Calculated properties

formula & space group & case & method & remark & result & measured \\
\hline
V3W5 & P4/mmm & - & r2SCAN meta-GGA & - & crystal density 15.03 g/cm³; energy above the convex hull of competing phases 2 meV atom⁻¹; E$_{coh}$ 6.82 eV atom⁻¹; density of states at the Fermi level 0.47 per eV per atom & - \\
cubic dizirconium carbide & #227 & - & DFT (PBEsol) & - & ΔE$_{f}$ -0.71 eV atom⁻¹ & - \\
CsRbHOCl & P1 & - & HISS & - & theoretical band gap E$_{g}$ 5.51 eV & - \\
GaGeTe & R-3m & (0001) surface, ending in Te over Ga & r²SCAN+rVV10 & - & cleavage energy per unit area 16.3 meV/Å²; mean of the two principal surface stresses (tension positive) 0.0 N/m & - \\
SrAlNbO$_{5}$ & #15 & - & SevenNet-0 (machine-learned potential) & - & average volume per atom 13.8 Å3/atom & - \\
NaAuO2 & Cmcm & - & HSE06 hybrid DFT & - & theoretical band gap E$_{g}$ 2.81 eV & - \\
Ti$_{4}$VGa$_{5}$ & #123 & - & r2SCAN meta-GGA & - & shear modulus of elasticity 78.5 GPa; Young modulus 194 GPa; Poisson ratio 0.23; crystal density 6.45 g/cm³; bulk modulus of elasticity 121 GPa; universal anisotropy index A^U 0.78 & - \\
Ca$_{3}$Cu$_{2}$Ag$_{4}$ & #12 & - & r2SCAN meta-GGA & - & theoretical band gap E$_{g}$ 0.00 eV & - \\
ZnPtO$_{2}$ & #115 & - & HSE06 hybrid DFT & - & net spin moment 0.00 Bohr magnetons per atom & - \\
Cr4RhPd & F-43m & - & r2SCAN meta-GGA & - & Cr 3d partial density of states at the Fermi level per eV per Cr atom 0.77; Rh 4d partial density of states at the Fermi level per eV per Rh atom 0.94; Pd 4d partial density of states at the Fermi level per eV per Pd atom 0.45 & - \\
Ca$_{6}$Au$_{2}$N & #14 & - & r2SCAN meta-GGA & - & mean net atomic charge of Ca from Bader analysis 1.27 e; mean net atomic charge of Au from Bader analysis -2.77 e; mean net atomic charge of N from Bader analysis -2.09 e & - \\
Sc$_{3}$CoPd & #69 & - & r2SCAN meta-GGA & - & reflectance at a wavelength of 450 nm 48 %; reflectance at a wavelength of 550 nm 49 %; reflectance at a wavelength of 633 nm 48 %; reflectance at a wavelength of 650 nm 49 % & - \\
β-Ga$_{2}$O$_{3}$(010) with a CoGa overlayer & - & - & r2SCAN meta-GGA & - & interfacial energy 1.35 J m-2 & - \\
ZrW$_{4}$O$_{12}$ & #139 & - & r²SCAN+U & - & ΔE to next VB (same spin) 0.00 eV & - \\
zirconium trialuminide (ZrAl$_{3}$) & #59 & - & r2SCAN meta-GGA & - & average interband dielectric loss factor ε″ over the 800–2500 nm band 31 & - \\
MnRhAs & #62 & - & r²SCAN + spin-orbit coupling & - & magnetic anisotropy constant K 0.67 MJ/m³; MCA energy 0.19 meV per magnetic atom; μ₀H_K 1.7 T; hardness parameter κ 0.95; theoretical maximum energy product 189 kJ/m³; spin part of the magnetisation 0.97 T & - \\
Zr$_{5}$SiSb$_{3}$ & #193 & - & r2SCAN meta-GGA & - & hyperbolic window width 0.00 eV; average interband dielectric loss factor ε″ over the 800–2500 nm band 43 & - \\
Cr$_{2}$TiO$_{4}$ & #141 & at a temperature of 600 K & r²SCAN+U & - & median heat-carrier speed in the most thermally conductive direction 2.7 km s⁻¹; median τ of heat-carrying phonons along the κ$_{max}$ direction 1.8 ps & - \\
germanium dioxide (GeO$_{2}$) & #82 & - & r2SCAN meta-GGA & without LO-TO splitting & highest phonon wavenumber at q = 0 (without LO–TO splitting) 957 1/cm & GeO2 (rutile-type, P42/mnm): highest zone-centre phonon = 873 cm⁻¹ (300 K, micro-Raman spectroscopy) \\
ZrNbMoCu & F-43m & - & r2SCAN meta-GGA & - & electronic density of states near the Fermi level (within about 0.2 eV) 0.851 states/eV per atom; mean carrier speed at the Fermi energy 3.913 10⁵ m/s; Drude plasma energy ħω_p averaged over directions 4.781 eV; orientationally averaged ρλ figure of merit 9.364 10⁻¹⁶ Ω m² & - \\
CsSb$_{2}$S$_{4}$ & #2 & - & r²SCAN+rVV10 & - & ΔE$_{hull}$ 0.0 meV atom⁻¹; E$_{coh}$ 3.32 eV atom⁻¹; crystal density 4.25 g/cm³; spin-orbit-corrected formation energy per atom -0.646 eV atom⁻¹ & - \\
La5Co & C2/m & - & r2SCAN meta-GGA & - & N(E$_{F}$) 1.01 per eV per atom & - \\
Na$_{2}$AcScSe$_{4}$ & #10 & - & r2SCAN meta-GGA & - & crystal density 4.882 g/cm³; average nearest-neighbour interatomic distance 2.892 Å; a-axis length 7.353 Å; lattice parameter b 4.224 Å; cell parameter along the c axis 7.362 Å; β (conventional cell) 109.4 ° & - \\
BaAu$_{2}$P$_{4}$ & #70 & Vac$_{P}$ center & r²SCAN with HSE06 band edges & - & number of unpaired electrons (q = +1) 0.00; number of unpaired electrons (q = 0) 1; number of unpaired electrons (q = -1) 0.00 & - \\
LaMg5Rh6 & Cmmm & - & r2SCAN meta-GGA & - & interband imaginary permittivity ε″ at 3 eV 10; interband imaginary permittivity ε″ at 5 eV 7.5 & - \\
In2Te3 & Imm2 & holes & HSE06 + spin-orbit coupling & - & (S²σ/τ)_max at T = 300 K 8.4 ×10¹⁰ W/(m K² s); (S²σ/τ)_max at T = 600 K 18 ×10¹⁰ W/(m K² s); (S²σ/τ)_max at T = 900 K 25 ×10¹⁰ W/(m K² s) & - \\
rhombohedral Bi(01$\bar{1}$2) on tetragonal CdSiAs$_{2}$(110) & - & - & r²SCAN+rVV10 with HSE06 band edges & this method failed a lab check: a barrier's change between two metals on one substrate & Schottky barrier to the conduction band 0.891 eV; Schottky barrier to the valence band 0.563 eV & - \\
amorphous silicon magnesium oxide (Si$_{0.95}$Mg$_{0.05}$O$_{1.95}$) & - & - & r²SCAN+rVV10 & a learned potential made the glass & mass per unit volume 2.243 g/cm³; Young modulus 72.416 GPa; mean cationic coordination number ⟨CN⟩ 4.000; average bond length 1.640 Å; per-atom formation energy -2.967 eV atom⁻¹ & - \\
dicalcium ruthenate (Ca$_{2}$RuO$_{4}$) & #61 & - & r2SCAN meta-GGA & - & critical temperature for antiferromagnetic order 43 K; magnetic transition temperature (MFA) 62 K; Curie–Weiss temperature -54 K; bandwidth of the spin-wave dispersion 21 meV; fastest spin-wave speed 8.0 km s⁻¹; slowest spin-wave velocity v$_{sw}$ 3.7 km s⁻¹ & Néel temperature = 110 K (A-centered mode, dominant in stoichiometric compound, neutron diffraction) \\
FeCoNi$_{4}$S$_{8}$ & #119 & Vac$_{S}^{0}$ center (next to 1 Fe and 3 Ni), 28 atoms/cell & DFT-LDA & - & electronic density of states near the Fermi level (within about 0.4 eV) 0.637 states/eV per atom; spin polarisation in the vicinity of the Fermi level -14.24 % & - \\
K$_{2}$MgPuO$_{6}$ & #225 & - & r2SCAN meta-GGA & - & highest pure quadrupole resonance frequency of oxygen 1.03 MHz & - \\
GeAs2O4 & P21/c & F on O's site, site 4e at 0.17 0.7 0.52 & HSE06 hybrid DFT & further charges may be stable & (0/+) donor level above the valence band 1.94 eV; (0/+) donor level below the conduction band 2.04 eV; (-/0) acceptor level above the valence band 2.53 eV; (-/0) acceptor level below the conduction band 1.45 eV & - \\